Simulation summary

According to r2SCAN, Sr2Ag4Al3 intermetallic (Fmmm, orthorhombic) has a ⟨V_Bader⟩(Sr) of 18.8 Å³, a ⟨V_Bader⟩(Ag) of 25.2 Å³ and a ⟨V_Bader⟩(Al) of 18.6 Å³. According to r2SCAN, Y2RhCu2 (C2/m) has a 4d-projected local density of states at the Fermi level per eV per yttrium atom of 0.66, a 4d-projected local density of states at the Fermi level per eV per rhodium atom of 0.31 and a 3d-projected local density of states at the Fermi level per eV per copper atom of 0.084. At the r2SCAN+rVV10 level, amorphous Ge-Se-Sb (37 at.% Se and 18 at.% Sb, balance Ge) (remark: a learned potential made the glass) shows a mass per unit volume of 5.13 g/cm³. According to PBEsol+DMFT, a Zr atom occupying a Hf lattice site in HfMn intermetallic (Fd-3m, cubic) (substituted fraction x = 1/12) has a largest local d moment surviving at long times in the paramagnet of 0.655 Bohr magnetons and a largest equal-time local magnetic moment of any d shell of 2.151 Bohr magnetons. At the r2SCAN level, Ba2Zn2B6O13 (P-1) shows a volume of 12.2 Å^3/atom. Experiment gives it a volume of 12.04 Å³/atom (300 K, diffraction). At the CCSD(T) embedded in RPA+ level, C migration by the interstitial mechanism in BN (zinc-blende, charge 0) (remark: In earlier runs, with structures that HSE06 relaxed itself, its barrier was 1.75 eV, so r2SCAN's may not suit this or the later methods; this method missed its lab check) shows a 3D migration barrier of 1.89 eV. According to HSE06+SOC, valence-band holes in ordered CaSe0.25S0.75 (P4/mmm, tetragonal) has a peak τ-scaled power factor σS²/τ at 300 K of 5.1 ×10¹⁰ W/(m K² s), a peak τ-scaled power factor σS²/τ at 600 K of 14 ×10¹⁰ W/(m K² s) and a peak τ-scaled power factor σS²/τ at 900 K of 26 ×10¹⁰ W/(m K² s). At the r2SCAN+rVV10 level, amorphous hafnium lutetium oxide (Hf0.56Lu0.44O1.78) (remark: a learned potential made the glass) shows a density (d) of 9.491 g/cm³, an elastic modulus of 151.666 GPa, a mean number of nearest neighbours around a cation of 6.266, a mean nearest-neighbour bond distance of 2.165 angstrom and a formation energy relative to the pure elements of -3.766 eV atom⁻¹. At the r2SCAN with HSE06 band edges level, a N atom occupying a Si lattice site in barium silver silicide (Ba2AgSi3) (Fddd, orthorhombic) (16f site, fractional coordinates 0.12, 0.47, 0.12) shows a trap level Et − Ev (+/0) of 0.16 eV and a trap depth Ec − Et (+/0) of 0.01 eV. At the HSE06 level, B1 indium(III) nitride shows a computed bandgap energy of 0.94 eV. In the lab, InN (P63mc) shows a band gap of 0.7 eV (300 K, direct). At the PBEsol level, ZrTaRu2 intermetallic (P4/mmm, tetragonal) shows an E_f of -0.46 eV atom⁻¹. According to r2SCAN, Pd6CuBi intermetallic (P4/mmm, tetragonal) has an average interband contribution to Im(ε) in the 800–2500 nm range of 52. According to r2SCAN+rVV10, cubic NaCl(100) with a hexagonal MnAs(10-10) overlayer has a shortest interfacial contact distance of 3.12 angstrom and an interface dipole barrier of 0.316 eV. At the r2SCAN level, Zr2TiIr2 intermetallic (Immm, orthorhombic) shows an average interband contribution to Im(ε) in the 800–2500 nm range of 40. According to r2SCAN+rVV10, BrInPbS2 (P21/m, monoclinic) has a convex hull distance ΔE_hull of 87 meV per atom, an energy of cohesion of 3.44 eV atom⁻¹, a theoretical density of 5.49 g/cm³ and a spin-orbit-corrected formation energy per atom of -0.722 eV atom⁻¹. At the r2SCAN level, CsAuAlF6 (C2) shows a density of electronic states g(E) within roughly 0.2 eV on either side of the Fermi level of 0.609 states/eV per atom. According to r2SCAN, CLa4PtTe2 (R-3m, rhombohedral) has a rigidity modulus of 31 GPa and a Young's modulus E of 80 GPa. According to r2SCAN+rVV10 and r2SCAN, shcherbinaite (vanadia) has a Fröhlich polaron constant α of conduction electrons of 2.80, a polaron binding energy E_pol (electron) of 255 meV, a hole Fröhlich coupling constant of 3.10, an Eb (hole polaron) of 292 meV and an averaged LO-phonon energy ELO of 88 meV. According to r2SCAN, GeO6S2 (P21/c, monoclinic) has a hole eff. mass (11° from c) of 5.1 m_e, a b-axis hole mass mh,b of 9.9 m_e and a valence-band hole effective mass at an angle of 11° to the reciprocal axis a* of 32 m_e. At the r2SCAN level, MgTiCu2 intermetallic (Fm-3m, cubic) shows a small-sphere absorption in water over the 400–700 nm range of 20 μm²/μm³ and a small-sphere absorption in water over the 700–1350 nm range of 6.7 μm²/μm³. According to r2SCAN+rVV10, K8Br4Cl3 (C2/m) has an average partial charge on potassium by Bader partitioning of 0.82 e, an average partial charge on bromine by Bader partitioning of -0.84 e and an average partial charge on chlorine by Bader partitioning of -0.88 e. According to PBEsol, WCo (Pmma) (+1.5% biaxial strain in the (001) plane) (remark: without LO-TO splitting) has a highest phonon wavenumber at q = 0 (without LO–TO splitting) of 267 1/cm. According to r2SCAN, V3S5 (P1) has a stiffness matrix element C44 of 47.3 GPa, a stiffness matrix element C55 of 61.6 GPa, a stiffness matrix element C66 of 45.5 GPa, a stiffness matrix element C14 of 5.6 GPa, a stiffness matrix element C15 of 0.9 GPa and a stiffness matrix element C16 of 3.0 GPa. According to r2SCAN, L12 GeNi3 has a ZPE-induced relative change in equilibrium volume of 0.54 % of volume, a 300 K volume of 11.16 Å^3/atom, a crystal density (300 K) of 9.25 g/cm³, a static bulk modulus of 214 GPa, a bulk modulus (0 K) of 210 GPa and a bulk modulus (300 K) of 203 GPa.